DFT results

r²SCAN+rVV10 gives ScCl4 (C2/m) a formation energy of -2.01 eV per atom.

r2SCAN predicts that HfTaNiSi3 (Amm2, orthorhombic) has a formation energy of -0.44 eV per atom.

r²SCAN+U gives LiV4O10 (P1, triclinic) a formation energy of -2.33 eV per atom.

PBEsol predicts that SnSi7C8 (P-4m2, tetragonal) has a formation energy of -0.10 eV per atom.

PET-OMat-S (machine-learned potential) gives germanium disulfide (P63/mmc, hexagonal) (remark: doubtful: it includes the strain energy of another functional's geometry) a formation energy of 0.15 eV per atom. Experiment gives GeS2 (P21/c) a formation enthalpy of -125 kJ/mol, or -0.431 eV per atom (at 298 K, by fluorine bomb calorimetry).

r²SCAN+rVV10 predicts that TaI2Br2 (Immm, orthorhombic) has a formation energy of -0.81 eV per atom.

r²SCAN+rVV10 gives LaRu4Sb12 (Im-3) a formation energy of -0.42 eV per atom.

r2SCAN predicts that Ba2Au2Zn15 (R-3m, rhombohedral) has a formation energy of -0.21 eV per atom.

PET-OMat-S (machine-learned potential) predicts that TaV3Ir2Co4 (Amm2) has a formation energy of -0.26 eV per atom.

r²SCAN+rVV10 gives BaMnGeS4 (Fdd2, orthorhombic) a formation energy of -1.29 eV per atom.

RPA@r²SCAN predicts that indium niobate (P21212, orthorhombic) has a formation energy of -2.35 eV per atom.

rev-vdW-DF2 gives Ag7Ga (Fmmm, orthorhombic) (remark: doubtful: it includes the strain energy of another functional's geometry) a formation energy of -0.01 eV per atom.

r2SCAN gives RbSb(PO4)2 (P-3) a formation energy of -2.18 eV per atom.

r2SCAN gives gamma-cesium tetrafluoroaluminate a formation energy of -3.65 eV per atom.

rev-vdW-DF2 gives InBiTe2 (R-3m, rhombohedral) a formation energy of -0.28 eV per atom.

r²SCAN+rVV10 gives CmSbSe (P4/nmm, tetragonal) a formation energy of -1.50 eV per atom.